Simulation summary

| Crystal | Space group | Case | Theory | Volume [Å³/atom] | observed |
|---|---|---|---|---|---|
| mercury difluoride (HgF2) | Fm-3m, no. 225 | - | PBE+D3(BJ) | 14.6 | volume 14.17 Å³/atom (diffraction) |
| MgZnO2 | R3m | - | rigid-ion Morse (force field) | 11.9 | - |
| UPaO5 | Ima2, no. 46 | - | r2SCAN+rVV10 | 12.1 | - |
| ZnAgMgLi | F-43m, no. 216 | - | r²SCAN | 16.5 | - |
| monoclinic RbTaO3 | C2/m | - | r²SCAN | 16.7 | volume 16.53 Å³/atom (diffraction) |
| TaSiAs | P4/nmm | - | r²SCAN | 16.1 | volume 16.03 Å³/atom (diffraction) |
| Y2CaO4 | Fd-3m, no. 227 | - | HSE06 | 15.7 | - |
| K5RbO3 | R-3m, no. 166 | - | r²SCAN | 23.2 | - |
| HfHgCu2Te4 | P-42m, no. 111 | - | r2SCAN+rVV10 | 28.9 | - |
| purple plague (gold dialuminide) | Fm-3m, no. 225 | - | r²SCAN | 18.1 | volume 18.00 Å³/atom (diffraction) |
| SnCaN2 | R-3m, no. 166 | - | PET-MAD-S 1.6 (machine-learned potential) | 19.2 | - |
| Rh4La3Ge4 | I4/mmm, no. 139 | - | r²SCAN | 20.6 | - |
| tarapacaite (dipotassium chromate) | - | - | r2SCAN+rVV10 | 16.0 | volume 16.84 Å³/atom (diffraction) |
| MoSiAs | P4/nmm | - | r2SCAN+SOC | 15.4 | - |
| CeLa2As3 | P-3m1, no. 164 | - | r²SCAN | 29.2 | - |
| LiSn | P213 | - | r²SCAN | 21.1 | LiSn (P2/m): volume 20.53 Å³/atom (diffraction) |
| Sn2Ti5Si | I4/mcm, no. 140 | - | PBE | 17.6 | - |
| Cs3Cd4As4 | I4/mmm | - | r²SCAN | 31.1 | - |
| CsSbN2 | C2/c | - | r²SCAN | 27.1 | - |
| PbCsCl2F | Amm2, no. 38 | - | r2SCAN+rVV10 | 30.3 | - |
| iridium(IV) oxide (IrO2) | P4_2/mnm, no. 136 | - | PBEsol | 10.5 | volume 10.68 Å³/atom (diffraction) |
| bismuth cuprate (Bi2CuO4) | C2/c, no. 15 | - | r²SCAN | 15.4 | Bi2CuO4 (P4/ncc): volume 15.03 Å³/atom (290 K, diffraction) |
| BiHgBa2 | Fm-3m, no. 225 | - | r2SCAN+rVV10 | 37.2 | - |
| HgZnSe2 | P3m1 | - | optB88-vdW | 26.9 | - |
| MnF3 | Pnma | - | r2SCAN+U | 13.1 | MnF3 (C2/c): volume 12.55 Å³/atom (diffraction) |
| LaRh2P2 | P4/nmm | - | r²SCAN | 16.9 | - |
| Ta3NbC4 | R-3m | - | r²SCAN | 11.2 | - |
| CuGa2SiN4 | P-6m2 | +0.75% biaxial strain in the (0001) plane | MACE-MPA-0 (machine-learned potential) | 10.6 | - |
| Co4FePr | Cmmm, no. 65 | - | r²SCAN | 14.8 | - |
| FeP2O6 | I4_122, no. 98 | - | r2SCAN+U | 28.8 | FeP2O6 (C2/c): volume 12.09 Å³/atom (295 K, diffraction) |
| CrAgRbO4 | P1, no. 1 | - | r²SCAN | 17.3 | - |
| Cs2TlInF6 | Fm-3m | - | r²SCAN | 21.1 | - |